## cassiterite (SnO<sub>2</sub>), (100) biaxial strain, ε = -1.5%
AM05 results
calculated band gap: 1.11 eV
expt.: unstrained SnO2 (P42/mnm): band gap 3.6 eV (300 K, optical)

## TlCu<sub>2</sub>MnCl<sub>8</sub> (P-1, no. 2)
HSE results
calculated band gap: 1.61 eV

## ordered GaAs<sub>0.75</sub>P<sub>0.25</sub> (P-43m, no. 215)
HSE results
calculated band gap: 1.67 eV
expt.: GaAs0.75P0.25 (alloy, F-43m): band gap 1.72 eV (film, photoluminescence)

## Ca<sub>2</sub>PbO<sub>4</sub> (Pbam, no. 55)
HSE results
calculated band gap: 2.75 eV
expt.: band gap 2.94 eV (orthorhombic, powder)

## CsAlSn<sub>4</sub>Ge (I-4m2, no. 119)
HSE results
calculated band gap: 0.00 eV

## Sc2NO (R-3m)
MS2 results
calculated band gap: 0.00 eV

## Pb<sub>2</sub>Cr<sub>3</sub>As<sub>2</sub>O<sub>2</sub> (I-4m2, no. 119), (001) biaxial strain, ε = -2%
TM results
calculated band gap: 0.00 eV

## CoRhF<sub>6</sub> (P-1, no. 2)
GW (G₀W₀@HSE06) results
calculated band gap: 1.58 eV

## TiSnO<sub>3</sub> (I4/m, no. 87)
HSE results
calculated band gap: 2.16 eV
expt.: TiSnO3 (R-3): band gap 1.82 eV (powder, diffuse reflectance)

## Rb2PdI4 (P4/mmm)
HSE results
calculated band gap: 1.73 eV

## Mn<sub>2</sub>Pd<sub>3</sub>Ge (C2/m, no. 12)
r²SCAN results
calculated band gap: 0.00 eV

## ZnGa<sub>3</sub>ON<sub>3</sub> (P1, no. 1)
GW (G₀W₀@r²SCAN) results
calculated band gap: 2.92 eV

## In<sub>4</sub>BP<sub>3</sub>As<sub>2</sub> (Imm2, no. 44)
GGA-PBEsol results
calculated band gap: 0.00 eV

## AuSbO4 (C2/c)
HSE results
calculated band gap: 3.75 eV

## AsFCl2 (Cm), at 1.5 GPa
r²SCAN+D3(BJ) results
remark: doubtful: it relaxed to a cell whose proportions differ from the given one's by over 8%
calculated band gap: 3.78 eV

## AgGa<sub>0.367</sub>In<sub>0.633</sub>O<sub>2</sub> (R-3m, no. 166), randomly substituted solid solution
HSE results
calculated band gap: 1.71 eV

## Ba<sub>2</sub>CaWO<sub>6</sub> (I4/m, no. 87)
HSE results
calculated band gap: 4.35 eV
expt.: band gap 3.6 eV (powder, diffuse reflectance)

## olivine Cd<sub>2</sub>GeO<sub>4</sub>
B3LYP results
calculated band gap: 3.01 eV
expt.: band gap 3.15 eV (powder, photoelectrolysis spectra)

## CsNa<sub>2</sub>SbSe<sub>2</sub>S<sub>2</sub> (Fmm2, no. 42)
SOGGA11 results
calculated band gap: 2.51 eV

## Ca<sub>3</sub>MgP (P2<sub>1</sub>/m, no. 11)
r²SCAN+rVV10 results
calculated band gap: 0.00 eV

## BaCaCdSb<sub>2</sub> (Cmc2<sub>1</sub>, no. 36)
HSE results
calculated band gap: 0.81 eV

## PbGa<sub>2</sub>O<sub>4</sub> (Ama2, no. 40)
GW (G₀W₀@r²SCAN) results
calculated band gap: 5.60 eV

## ordered Hg<sub>0.25</sub>Zn<sub>0.75</sub>S<sub>0.5</sub>Se<sub>0.5</sub> (Amm2, no. 38)
GGA-PBEsol results
calculated band gap: 0.53 eV

## RbNa2BN2 (I4/mmm)
HSE results
calculated band gap: 3.19 eV